Computed values

According to r2SCAN, ordered Hf0.75Zr0.25N [Pm-3m] has a lowest optical phonon at the zone centre (negative if imaginary) of 147.7 cm⁻¹, an electron-phonon coupling constant λ of 0.913 and an electrons' mean free path at 300 K of 4.450 nm. According to PBE, ZnCd2Te3 [I-4m2] has a lowest optical phonon at the zone centre (negative if imaginary) of 34.50 cm⁻¹. At the PET-OMat-S (machine-learned potential) level, layered LiRhO2 [R-3m] (+1.6% uniaxial strain along [11-20]) shows a lowest optical phonon at the zone centre (negative if imaginary) of 104.4 cm⁻¹. According to PET-MAD-S 1.6 (machine-learned potential), TiTaGe2Si2 [F222] has a lowest optical phonon at the zone centre (negative if imaginary) of 120.7 cm⁻¹. At the PBEsol level, wurtzite aluminum antimonide (under biaxial strain of +1% in the (11-20) plane) shows a lowest optical phonon at the zone centre (negative if imaginary) of 45.76 cm⁻¹. At the PBEsol level, nickel monoaluminide [P-6m2] (with the lattice vectors of AgAl) shows a lowest optical phonon at the zone centre (negative if imaginary) of 120.2 cm⁻¹. According to SevenNet-0 (machine-learned potential), In3Ni6LiSb3 [P-6m2] has a lowest optical phonon at the zone centre (negative if imaginary) of -72.42 cm⁻¹. According to PBE, B2AsSb [P-4m2] (under biaxial strain of +2.4% in the (001) plane) has a lowest optical phonon at the zone centre (negative if imaginary) of 156.4 cm⁻¹. According to PBEsol, MoRuNiAl [P4mm] has a lowest optical phonon at the zone centre (negative if imaginary) of 158.4 cm⁻¹. At the MEAM (force field) level, alpha-titanium (+1.6% equibiaxial strain in (0001), other strain components zero) shows a lowest optical phonon at the zone centre (negative if imaginary) of 169.9 cm⁻¹. At the PET-OMat-S (machine-learned potential) level, Al4GaHgSe8 [F-43m] shows a lowest optical phonon at the zone centre (negative if imaginary) of 52.20 cm⁻¹. At the AM05 level, hcp Y [P63/mmc] (+1% biaxial strain in the (0001) plane) shows a lowest optical phonon at the zone centre (negative if imaginary) of 92.79 cm⁻¹. According to PBEsol, silver tetraiodomercurate [P-42m] has a lowest optical phonon at the zone centre (negative if imaginary) of 24.79 cm⁻¹. At the PBEsol level, AlNi2W [Fm-3m] shows a lowest optical phonon at the zone centre (negative if imaginary) of 153.4 cm⁻¹. At the Stillinger-Weber (force field) level, HgZn2S3 [P3m1] shows a lowest optical phonon at the zone centre (negative if imaginary) of 56.24 cm⁻¹. According to PET-MAD-S 1.6 (machine-learned potential), Ni3Si [Pm-3m] (-0.8% uniaxial strain along [111]) has a lowest optical phonon at the zone centre (negative if imaginary) of 209.1 cm⁻¹. According to PBEsol, AlCo2Nb [P4/mmm] (with the lattice vectors of NbRu2Al) has a lowest optical phonon at the zone centre (negative if imaginary) of 138.9 cm⁻¹. According to r2SCAN, ordered Si0.5Ge0.25Sn0.25 [P3m1] (under biaxial strain of +1.5% in the (0001) plane) has a lowest optical phonon at the zone centre (negative if imaginary) of 62.09 cm⁻¹. When unstrained NiScSb (F-43m) is measured, the thermal conductivity is 8.1 W/(m K) (295 K, measured total). At the PBEsol level, half-Heusler NiScSb (under biaxial strain of +1.5% in the (001) plane) shows a lowest optical phonon at the zone centre (negative if imaginary) of 194.3 cm⁻¹, a mean lattice thermal conductivity at 300 K of 12.53 W/(m K), a lattice thermal conductivity across the c axis at 300 K of 12.12 W/(m K), a lattice thermal conductivity along the c axis at 300 K of 13.35 W/(m K) and a mean lattice thermal conductivity at 300 K with a single isotope of each element of 12.92 W/(m K). According to PET-MAD-S 1.6 (machine-learned potential), SnHfC2 [P-4m2] has a lowest optical phonon at the zone centre (negative if imaginary) of 129.5 cm⁻¹. Experiment gives unstrained LaH2 (Fm-3m) a resistivity of 30 μΩ cm (295 K). According to PBEsol, fluorite-type lanthanum dihydride (+1% equibiaxial strain in (001), other strain components zero) has a lowest optical phonon at the zone centre (negative if imaginary) of 815.5 cm⁻¹, a resistivity from phonons at 300 K (in the basal plane) of 17.11 μΩ cm, a resistivity from phonons at 300 K (along c) of 16.61 μΩ cm, an electron-phonon coupling constant λ of 0.198 and an electrons' mean free path at 300 K of 10.26 nm. According to r2SCAN, Mo2WRu [Fm-3m] has a lowest optical phonon at the zone centre (negative if imaginary) of -77.37 cm⁻¹. At the MACE-MPA-0 (machine-learned potential) level, CaAl6 [Pm-3m] shows a lowest optical phonon at the zone centre (negative if imaginary) of -100.6 cm⁻¹. According to r2SCAN, L11 AgPt has a lowest optical phonon at the zone centre (negative if imaginary) of 71.71 cm⁻¹.